Within r²SCAN+U, orthoferrite YbFeO₃ in Pnma is found to have a heat of formation of -2.6 eV atom⁻¹.
Experiment gives CdTe (F-43m) a formation enthalpy of -101 kJ/mol (at 298 K, by metal solution calorimetry). Within MACE-MPA-0 (machine-learned potential), wurtzite CdTe in P63mc is found to have a heat of formation of -0.5 eV atom⁻¹.
NiAuO₂ in P6₃/mmc was studied in r²SCAN, where its heat of formation equals -0.8 eV atom⁻¹.
Within GGA-PBE, SrLa3Sb2 in P4/nmm is found to have a heat of formation of -0.9 eV atom⁻¹.
HgZn₂SeTe₂ in I4̄m2 was studied in PET-OMat-S+D3(BJ) (machine-learned potential), where its heat of formation equals -0.3 eV atom⁻¹.
Within GGA-PBEsol, AuGaO₂ in R3̄m is found to have a heat of formation of -1.2 eV atom⁻¹.
ThB₂ in P6/mmm was studied in r²SCAN, where its heat of formation equals -0.5 eV atom⁻¹.
In₆AlAs₇ in R3m was studied in PET-MAD-S 1.6+D3(BJ) (machine-learned potential), where its heat of formation equals -0.4 eV atom⁻¹.
TiNbSiGe in Cmm2 was studied in rev-vdW-DF2 (remark: doubtful: it includes the strain energy of another functional's geometry), where its heat of formation equals -0.4 eV atom⁻¹.
Within GGA-PBE, CsSrVO₄ in P2₁/m is found to have a heat of formation of -2.6 eV atom⁻¹.
Pb₃Mg₃HfO₆(SO₄)₂ in P321 was studied in r²SCAN+rVV10, where its heat of formation equals -2.2 eV atom⁻¹.
Within r²SCAN, Na₃ScCl₆ in R3̄ is found to have a heat of formation of -2.2 eV atom⁻¹.
Within r²SCAN, SiP₂ON₄ in Pbam is found to have a heat of formation of -1.0 eV atom⁻¹.
Hg₃O(SO₄) in R3m (spin polarization neglected) was studied in r²SCAN, where its heat of formation equals -0.9 eV atom⁻¹.
Within r²SCAN, HoCd in Pm-3m is found to have a heat of formation of -0.4 eV atom⁻¹.
Within r²SCAN, TlBi₂CuSe₄ in R3m is found to have a heat of formation of -0.4 eV atom⁻¹.
POI₃ in Pnma was studied in PBE+D3, where its heat of formation equals -0.5 eV atom⁻¹.
Within GGA-PBEsol, CaPdH2 in P4/mmm is found to have a heat of formation of -0.6 eV atom⁻¹.
SrMg2Ag in Cmcm was studied in r²SCAN, where its heat of formation equals -0.2 eV atom⁻¹.
Within r²SCAN, Mg₃Pd₂Au₂H₂ in I4/mmm is found to have a heat of formation of -0.4 eV atom⁻¹.
Within r²SCAN, NaNpO₃ in Im3̄ is found to have a heat of formation of -2.9 eV atom⁻¹.
Within GGA-PBE, RhPtAl₂ in P4/mmm is found to have a heat of formation of -1.0 eV atom⁻¹.
RbAuPo in P6₃/mmc was studied in r²SCAN, where its heat of formation equals -0.6 eV atom⁻¹.
SnScSbS₄ in I4̄m2 was studied in GGA-PBEsol, where its heat of formation equals -0.8 eV atom⁻¹.
Within r²SCAN, RbScSiO₄ in R3̄ is found to have a heat of formation of -3.1 eV atom⁻¹.
Rh₈Zn₅Te₅ in I4/m was studied in r²SCAN, where its heat of formation equals -0.2 eV atom⁻¹.
Within r²SCAN, LuPO3 in R-3c is found to have a heat of formation of -2.2 eV atom⁻¹.
BaCaCuGa in Amm2 was studied in r²SCAN, where its heat of formation equals -0.2 eV atom⁻¹.
Within GGA-PBE, Li₂GaAlS₄ in I4̄ is found to have a heat of formation of -1.2 eV atom⁻¹.
Li₂NiSi in P6₃/mmc was studied in GGA-PBEsol, where its heat of formation equals -0.3 eV atom⁻¹.
Ag₂CuAl in I4̄m2 was studied in GGA-PBEsol, where its heat of formation equals -0.1 eV atom⁻¹.
Ba3ZnN in C2/m was studied in r²SCAN+rVV10, where its heat of formation equals -0.4 eV atom⁻¹.